{"compound": "YZrIr2Ga", "space_group": "F222", "method": "HISS", "volume [Å³/atom]": 19.6}
{"compound": "PrVO3", "space_group": "Pnma", "method": "hybrid DFT (HSE06)", "volume [Å³/atom]": 11.9, "measured": "PrVO3 (Pm-3m): volume = 11.77 Å³/atom (diffraction)"}
{"compound": "Zr4CON2", "space_group": "P2/m", "method": "DFT (r2SCAN)", "volume [Å³/atom]": 12.3}
{"compound": "Pd5Ag4Au", "space_group": "P4/mmm", "method": "DFT (r2SCAN)", "volume [Å³/atom]": 16.0}
{"compound": "Hf6NiSb2", "space_group": "P-62m", "method": "BEEF-vdW", "volume [Å³/atom]": 20.7}
{"compound": "LiMgFeO3", "space_group": "Imm2", "system": "[001] axis strained uniaxially by -1.5%", "method": "PET-OMat-S (machine-learned potential)", "volume [Å³/atom]": 9.3}
{"compound": "SrZnCu2As2", "space_group": "P-3m1", "method": "PET-OMat-S (machine-learned potential)", "volume [Å³/atom]": 18.7}
{"compound": "ScC3N5", "space_group": "P-1", "method": "r2SCAN+rVV10", "volume [Å³/atom]": 14.5}
{"compound": "ordered In0.4Ga0.6P0.4As0.6", "space_group": "Imm2", "system": "(001) in-plane biaxial strain of +1%", "method": "PET-MAD-S 1.6 (machine-learned potential)", "volume [Å³/atom]": 24.2}
{"compound": "ZnPd2Cu", "space_group": "Fm-3m", "system": "(110) in-plane biaxial strain of +0.8%", "method": "DFT (r2SCAN)", "volume [Å³/atom]": 13.6}
{"compound": "Zr5Hg2In", "space_group": "I4/mmm", "method": "DFT (r2SCAN)", "volume [Å³/atom]": 21.8}
{"compound": "KCN5O2", "space_group": "Cc", "method": "hybrid DFT (HSE06)", "volume [Å³/atom]": 14.7}
{"compound": "C18H16N2O4", "space_group": "P-1", "method": "rVV10", "volume [Å³/atom]": 9.3, "measured": "volume = 9.92 Å³/atom (293 K, diffraction)"}
{"compound": "Mg2NiAg", "space_group": "Fm-3m", "method": "DFT (r2SCAN)", "volume [Å³/atom]": 15.8}
{"compound": "InGa6As7", "space_group": "R3m", "method": "GFN1-xTB (tight binding)", "volume [Å³/atom]": 24.2}
{"compound": "Ir8O", "space_group": "P-3m1", "method": "DFT (r2SCAN)", "volume [Å³/atom]": 14.7}
{"compound": "ScMnNi4", "space_group": "F-43m", "method": "DFT (r2SCAN)", "volume [Å³/atom]": 12.7}
{"compound": "Ca3Cu2O4Cl2", "space_group": "I4/mmm", "system": "(100) in-plane biaxial strain of -1%", "method": "PET-OMat-S (machine-learned potential)", "volume [Å³/atom]": 14.7}
{"compound": "Sc4ZrN5", "space_group": "I4/m", "system": "(100) in-plane biaxial strain of -0.5%", "method": "hybrid DFT (HSE06)", "volume [Å³/atom]": 11.3}
{"compound": "B3AlP2Sb2", "space_group": "P3m1", "method": "MACE-MPA-0 (machine-learned potential)", "remark": "doubtful: it relaxed to a cell whose proportions differ from the given one's by over 8%", "volume [Å³/atom]": 16.5}
{"compound": "AlB6N4P3", "space_group": "R3m", "system": "(0001) in-plane biaxial strain of -1.5%", "method": "MACE-MPA-0 (machine-learned potential)", "volume [Å³/atom]": 8.7}
{"compound": "orthorhombic bismuth metasilicate", "space_group": "Cmc21", "system": "[100] axis strained uniaxially by -3%", "method": "PET-OMAD-S+D3(BJ) (machine-learned potential)", "volume [Å³/atom]": 13.3}
{"compound": "Li2HfZnIn2", "space_group": "I4mm", "method": "hybrid DFT (HSE06)", "volume [Å³/atom]": 18.2}
{"compound": "YBO2S", "space_group": "Cmc21", "method": "hybrid DFT (HSE06)", "volume [Å³/atom]": 18.5}